Computed values

## CsUSbO$_6$ (space group Imma)
PET-OMat, quasi-harmonic to first order, at constant pressure (on a structure that the potential relaxed and DFT didn't) results
heat capacity at constant pressure at 300 K by a learned potential: 184.5 J/(mol K)

## rubidium hafnium nitride (RbHf$_2$N$_3$) (space group I4/mmm)
PET-MAD, harmonic, on a structure that the potential relaxed and DFT didn't results
edge ratio ν$_{high}$/ν$_{low}$ of the lowest-lying vibrational band gap predicted by an ML potential (1 for a gapless spectrum): 1.05
zero-point energy from a machine-learned potential: 57.4 meV/atom
vibrational entropy at 298 K from a machine-learning potential: 142.8 J/(mol K)

## intermetallic Li$_2$RhIn (space group F$\bar{4}$3m)
PET-OMAD-S (machine-learned potential) results
lowest Γ-point phonon frequency excluding acoustic modes (imaginary reported as negative): 164.1 cm^-1
directionally averaged linear coefficient of thermal expansion (CTE) at 300 K: 14.51 10⁻⁶/K
thermodynamic Grüneisen parameter γ$_{th}$ at 300 K: 1.402
C$_p$ at 300 K: 90.36 J/(mol K)
entropy at 298.15 K: 116.52 J/(mol K)

## zirconium niobium carbide (Zr$_3$NbC$_4$) (space group Pm$\bar{3}$m)
PET-OMAD-S (machine-learned potential) results
directionally averaged linear coefficient of thermal expansion (CTE) at 300 K: 6.859 10⁻⁶/K
thermodynamic Grüneisen parameter γ$_{th}$ at 300 K: 1.833
C$_p$ at 300 K: 151.92 J/(mol K)
entropy at 298.15 K: 135.76 J/(mol K)

## CuInSnS4 (space group Imma), temperature: 300
self-consistent phonons (a learned potential corrected by r2SCAN, on DFT's structure as the potential relaxed it when warm) results
vibrational free energy at 300 K from SCPH with an r2SCAN-corrected potential: -11.4 meV/atom
S$_{vib}$ (300 K, SCPH, r2SCAN-corrected MLIP): 214.9 J/(mol K)
lowest temperature of dynamical stability from SCPH with an r2SCAN-corrected MLIP: 0.0 K
lattice anharmonicity σ at 300 K (SCPH with an r²SCAN-corrected force field, zero-point effects omitted): 0.26

## B2 CaPd
PBEsol, harmonic results
ratio of upper to lower edge frequency of the lowest phonon band gap (PBEsol, 1 if no gap): 1.23
zero-point vibrational energy calculated with PBEsol: 22.9 meV/atom
PBEsol vibrational entropy S$_{vib}$ at 298 K: 84.0 J/(mol K)

## RbBe2F5 (space group R3)
PET-MAD, harmonic (on a structure that the potential relaxed and DFT didn't) results
edge ratio ν$_{high}$/ν$_{low}$ of the lowest-lying vibrational band gap predicted by an ML potential (1 for a gapless spectrum): 1.08
zero-point energy from a machine-learned potential: 71.6 meV/atom
vibrational entropy at 298 K from a machine-learning potential: 185.6 J/(mol K)
constant-volume heat capacity C$_V$ at 298 K (MLIP, harmonic approximation): 146.4 J/(mol K)

## intermetallic TaPdAu$_2$ (space group Pmmn), element: Au
a learned potential, harmonic, on a structure that the potential relaxed and DFT didn't results
edge ratio ν$_{high}$/ν$_{low}$ of the lowest-lying vibrational band gap predicted by an ML potential (1 for a gapless spectrum): 1
zero-point energy from a machine-learned potential: 22.9 meV/atom
vibrational entropy at 298 K from a machine-learning potential: 159.2 J/(mol K)
centroid of the Au partial VDOS from a machine-learned force field (MLFF): 112 cm^-1
one-dimensional root-mean-square displacement of gold at 298 K (MLIP): 0.068 angstrom

## Al$_3$PSb$_2$ (space group I$\bar{4}$m2)
DFT (PBEsol) results
lowest Γ-point phonon frequency excluding acoustic modes (imaginary reported as negative): 57.46 cm^-1
directionally averaged linear coefficient of thermal expansion (CTE) at 300 K: 3.705 10⁻⁶/K
thermodynamic Grüneisen parameter γ$_{th}$ at 300 K: 0.487
C$_p$ at 300 K: 133.68 J/(mol K)
entropy at 298.15 K: 177.42 J/(mol K)

## Ca3NSb (space group Pm-3m)
DFT (PBEsol) results
lowest Γ-point phonon frequency excluding acoustic modes (imaginary reported as negative): 112.9 cm^-1
directionally averaged linear coefficient of thermal expansion (CTE) at 300 K: 12.58 10⁻⁶/K
thermodynamic Grüneisen parameter γ$_{th}$ at 300 K: 1.391
C$_p$ at 300 K: 115.15 J/(mol K)
entropy at 298.15 K: 151.15 J/(mol K)

## sodium silver bromide (NaAgBr$_2$) (space group R$\bar{3}$m), temperature: 300
PET-OMAD, anharmonic (SCPH), at 300 K (on a structure that the potential relaxed and DFT didn't) results
mean atomic volume at 300 K by SCPH with a machine-learned force field (MLFF): 25.18 Å³/atom
MLP-based SCPH phonon entropy S$_{ph}$ at 300 K: 190.4 J/(mol K)

## Pb$_2$CdS$_2$Se (space group P$\bar{3}$m1)
DFT (PBEsol) results
entropy at 298.15 K: 268.20 J/(mol K)

## Ga$_3$P$_2$As (space group P3m1)
PET-OMAD-S (machine-learned potential) results
entropy at 298.15 K: 175.74 J/(mol K)

## O3-NaTiO$_2$
DFT (PBEsol) results
lowest Γ-point phonon frequency excluding acoustic modes (imaginary reported as negative): 191.4 cm^-1
directionally averaged linear coefficient of thermal expansion (CTE) at 300 K: 13.29 10⁻⁶/K
α$_{⊥c}$(300 K): 11.77 10⁻⁶/K
CTE ∥ c at 300 K: 16.34 10⁻⁶/K
thermodynamic Grüneisen parameter γ$_{th}$ at 300 K: 1.612
C$_p$ at 300 K: 84.28 J/(mol K)

## Zr2Cu (space group I4/mmm)
PBEsol, harmonic, at constant volume results
harmonic C$_v$(298 K) from PBEsol: 72.0 J/(mol K)

## rock-salt TaC
PET-OMAD-S (machine-learned potential) results
directionally averaged linear coefficient of thermal expansion (CTE) at 300 K: 6.009 10⁻⁶/K
thermodynamic Grüneisen parameter γ$_{th}$ at 300 K: 1.992
C$_p$ at 300 K: 37.04 J/(mol K)
entropy at 298.15 K: 46.48 J/(mol K)
experiment: linear thermal expansion coefficient = 6.3 10⁻⁶/K (B1 (NaCl), MC_x), heat capacity = 8.76 cal/(mol K) (298.15 K, low-temperature calorimetry), standard entropy = 10.1 cal/(mol K) (298 K)

## BGaP$_2$ (space group P$\bar{4}$m2)
DFT (PBEsol) results
lowest Γ-point phonon frequency excluding acoustic modes (imaginary reported as negative): 161.1 cm^-1
directionally averaged linear coefficient of thermal expansion (CTE) at 300 K: 4.228 10⁻⁶/K
α$_{⊥c}$(300 K): 3.960 10⁻⁶/K
CTE ∥ c at 300 K: 4.763 10⁻⁶/K
thermodynamic Grüneisen parameter γ$_{th}$ at 300 K: 0.723
C$_p$ at 300 K: 76.68 J/(mol K)

## alpha-Hf
DFT (PBEsol) results
lowest Γ-point phonon frequency excluding acoustic modes (imaginary reported as negative): 78.40 cm^-1
directionally averaged linear coefficient of thermal expansion (CTE) at 300 K: 6.464 10⁻⁶/K
thermodynamic Grüneisen parameter γ$_{th}$ at 300 K: 1.155
C$_p$ at 300 K: 25.18 J/(mol K)
entropy at 298.15 K: 44.96 J/(mol K)
experiment: linear thermal expansion coefficient = 5.9 10⁻⁶/K (polycrystal, 298 K, CRC Handbook value), Grüneisen parameter = 0.98, heat capacity = 6.15 cal/(mol K) (hexagonal, 298 K), standard entropy = 10.41 cal/(mol K) (hexagonal, 298 K)

## body-centered cubic Nb, at 8 GPa
DFT-LDA results
directionally averaged linear coefficient of thermal expansion (CTE) at 300 K: 5.746 10⁻⁶/K
thermodynamic Grüneisen parameter γ$_{th}$ at 300 K: 1.529
C$_p$ at 300 K: 24.74 J/(mol K)
entropy at 298.15 K: 33.74 J/(mol K)
experiment: Nb (Im-3m) at ambient pressure: linear thermal expansion coefficient = 7.2 10⁻⁶/K, Grüneisen parameter = 1.59 (298 K, ultrasonic bulk modulus with handbook expansion and heat capacity), heat capacity = 25.3 J/(mol K) (293 K), standard entropy = 36.5 J/(mol K) (298 K)

## half-Heusler HfNiSn (space group F$\bar{4}$3m)
PET-OMAD-S (machine-learned potential) results
lowest Γ-point phonon frequency excluding acoustic modes (imaginary reported as negative): 170.8 cm^-1
directionally averaged linear coefficient of thermal expansion (CTE) at 300 K: 8.358 10⁻⁶/K
thermodynamic Grüneisen parameter γ$_{th}$ at 300 K: 1.457
C$_p$ at 300 K: 71.70 J/(mol K)
entropy at 298.15 K: 102.09 J/(mol K)

## hexagonal close-packed Lu
DFT (PBEsol) results
lowest Γ-point phonon frequency excluding acoustic modes (imaginary reported as negative): 72.34 cm^-1
directionally averaged linear coefficient of thermal expansion (CTE) at 300 K: 8.873 10⁻⁶/K
α$_{⊥c}$(300 K): 5.806 10⁻⁶/K
CTE ∥ c at 300 K: 15.01 10⁻⁶/K
thermodynamic Grüneisen parameter γ$_{th}$ at 300 K: 0.866
C$_p$ at 300 K: 25.86 J/(mol K)
experiment: linear thermal expansion coefficient = 9.9 10⁻⁶/K (hcp, 298 K), linear thermal expansion coefficient = 4.8 10⁻⁶/K (A3 (hP2), single crystal, in the basal plane, 297 K), linear thermal expansion coefficient = 20 10⁻⁶/K (A3 (hP2), single crystal, along c, 297 K), Grüneisen parameter = 1.15 (hcp), heat capacity = 26.9 J/(mol K) (298.15 K, evaluated compilation)

## GaBAs$_2$ (space group P$\bar{4}$m2)
DFT (PBEsol) results
lowest Γ-point phonon frequency excluding acoustic modes (imaginary reported as negative): 64.83 cm^-1
directionally averaged linear coefficient of thermal expansion (CTE) at 300 K: 5.298 10⁻⁶/K
thermodynamic Grüneisen parameter γ$_{th}$ at 300 K: 0.787
C$_p$ at 300 K: 83.96 J/(mol K)
entropy at 298.15 K: 99.48 J/(mol K)

## intermetallic Pt$_3$Au (space group Pm$\bar{3}$m)
DFT (PBEsol) results
directionally averaged linear coefficient of thermal expansion (CTE) at 300 K: 9.146 10⁻⁶/K
thermodynamic Grüneisen parameter γ$_{th}$ at 300 K: 2.643
C$_p$ at 300 K: 101.92 J/(mol K)
entropy at 298.15 K: 166.28 J/(mol K)

## hcp Ru (space group P63/mmc), at 3 GPa
DFT (PBEsol) results
lowest Γ-point phonon frequency excluding acoustic modes (imaginary reported as negative): 198.8 cm^-1
directionally averaged linear coefficient of thermal expansion (CTE) at 300 K: 5.502 10⁻⁶/K
α$_{⊥c}$(300 K): 4.941 10⁻⁶/K
CTE ∥ c at 300 K: 6.623 10⁻⁶/K
thermodynamic Grüneisen parameter γ$_{th}$ at 300 K: 2.033
C$_p$ at 300 K: 23.68 J/(mol K)
experiment: Ru (P63/mmc) at ambient pressure: heat capacity = 24.1 J/(mol K) (293 K); Ru (hcp, P63/mmc) at ambient pressure: linear thermal expansion coefficient = 6.4 10⁻⁶/K, linear thermal expansion coefficient = 6.7 10⁻⁶/K (in the basal plane, 300 K); Ru (hexagonal, P63/mmc) at ambient pressure: linear thermal expansion coefficient = 8.6 10⁻⁶/K (along c, 298 K)